r2SCAN+rVV10 predicts that BiGeRuO7 (space group C222_1, #20) has a max. atomic moment of 0.32 Bohr magnetons, a saturation magnetisation μ_0M_s of 0.00 T and an energy by which FM order is favored over the best competing order of -9 meV per magnetic atom.
Experiment gives LaCuOTe (P4/nmm) a band gap of 2.31 eV (P4/nmm, 298 K, bulk). vdW-DF-cx gives LaCuOTe (lanthanum copper oxytelluride) (space group P4/nmm, #129) a calculated energy band gap of 1.13 eV.
r2SCAN+rVV10 predicts that GdSBr (space group P2_1/c, #14) has an average QTAIM charge of Gd of 1.97 e, an average QTAIM charge of S of -1.25 e and an average QTAIM charge of Br of -0.72 e.
DFT-r2SCAN gives VHf2Si2 (space group P4/mbm, #127) a total magnetic moment per atom of 0.00 μB per atom.
DFT-HSE06 predicts that Cr4Na3F12 (space group R-3, #148) has a calculated energy band gap of 2.63 eV.
DFT-r2SCAN gives Ti4N5 (space group I4/m, #87) a superconducting T_c for a Coulomb pseudopotential of 0.10 of 16 K and a superconducting T_c for a Coulomb pseudopotential of 0.16 of 11 K.
DFT-HSE06 gives BiCsSTe (space group R3m, #160) an atomic volume of 35.5 Å^3/atom.
DFT-HSE06 predicts that TmSeF (space group Pnma, #62) (remark: 4f levels left out) has a calculated direct band gap of 4.21 eV.
Measurements on MgTe (F-43m) find a band gap of 3.6 eV. DFT-r2SCAN predicts that zinc-blende magnesium telluride has a calculated energy band gap of 3.10 eV.
DFT-r2SCAN gives Th2SbN2 (space group I4/mmm, #139) a magnitude of the Sb quadrupole coupling constant of 476 MHz, a highest NQR transition frequency for Sb of 143 MHz, a V_zz at the N nucleus of 0.51 ×10²¹ V/m², a (V_xx − V_yy)/V_zz at the N site of 0.00, a magnitude of the N quadrupole coupling constant of 0.250 MHz and a highest NQR transition frequency for N of 0.187 MHz.
When unstrained InSe (γ (3R), R3m) is measured, the highest zone-centre phonon is 225 cm⁻¹ (single crystal, A1 nonpolar mode, Raman scattering). rVV10 predicts that rhombohedral indium(II) selenide (+3.38% shear strain between [1-100] and [11-20]) (remark: without LO-TO splitting) has a maximum zone-center phonon frequency (no LO-TO splitting) of 211 cm-1.
DFT-r2SCAN predicts that a (2 1 0) slab of Ni3Si (trinickel silicide) (space group Pm-3n, #223) (no spin) has a surface formation energy of 1.64 J/m^2.